Simulation summary

CsAg2Cl3 (space group Immm) by r2SCAN+D3(BJ)-ATM+SOC → mean atomic volume 27.8 A^3/atom
La2AuIn8 (space group P4/mmm) by r2SCAN meta-GGA → mean atomic volume 26.2 A^3/atom
TlLa3S6 (space group Cmc21) by r2SCAN+rVV10 → mean atomic volume 26.9 A^3/atom
HfS2 (space group R-3m) by optB88-vdW → mean atomic volume 22.7 A^3/atom
Ta2AuAl (space group P4/mmm) by r2SCAN meta-GGA → mean atomic volume 16.8 A^3/atom
C16H2Br2F10N4 (space group P-1), at 4 GPa by r2SCAN+D3(BJ) → mean atomic volume 10.3 A^3/atom [observed: C16H2Br2F10N4 (P-1) at ambient pressure: volume = 12.45 Å³/atom (100 K, diffraction)]
ilmenite-type ZnGeO3 (space group R-3) by r2SCANh → mean atomic volume 9.8 A^3/atom
Zr2Sn (space group P63/mmc) by r2SCAN meta-GGA → mean atomic volume 22.1 A^3/atom
Ca2AgCoF8 (space group Cmmm) by r2SCAN+U → mean atomic volume 14.5 A^3/atom
PrCuGa3 (space group I4mm) by r2SCAN meta-GGA → mean atomic volume 18.6 A^3/atom [observed: volume = 18.58 Å³/atom (293 K, diffraction)]
VGeBi (space group I4mm) by N12 → mean atomic volume 18.7 A^3/atom
AuWSe3 (space group P-1) by r2SCAN+rVV10 → mean atomic volume 22.8 A^3/atom
ZrTaAg8 (space group C2/m) by HSE06 hybrid DFT → mean atomic volume 17.9 A^3/atom
Ti2NiPt (space group Pmm2), at 2 GPa by HSE03+SOC → mean atomic volume 14.3 A^3/atom
CuAl2-type FeGe2 by DFT (PBEsol) → mean atomic volume 13.7 A^3/atom
Li4IrO5 (space group I4/m) by r2SCAN meta-GGA → mean atomic volume 8.6 A^3/atom
ErZn2 (space group Imma) by DFT (PBEsol) → mean atomic volume 18.6 A^3/atom
CsMoO2(NO3)3 (space group C2) by r2SCAN meta-GGA → mean atomic volume 15.6 A^3/atom
B8 AlP by GFN1-xTB (tight binding) → mean atomic volume 17.5 A^3/atom
V2Ni8As (space group C2/m) by r2SCAN meta-GGA → mean atomic volume 11.2 A^3/atom
CdInAlTe4 (space group I-4) by HSE06 hybrid DFT → mean atomic volume 35.0 A^3/atom
InSnSb (space group P63mc), -2.4% uniaxial strain along [0001] by r2SCAN meta-GGA → mean atomic volume 29.7 A^3/atom
PbPo (space group P63/mmc) by r2SCAN+rVV10 → mean atomic volume 36.7 A^3/atom [observed: PbPo (Fm-3m): volume = 35.77 Å³/atom (diffraction)]
Fe3Pd2Au (space group C2/m) by r2SCAN meta-GGA → mean atomic volume 14.2 A^3/atom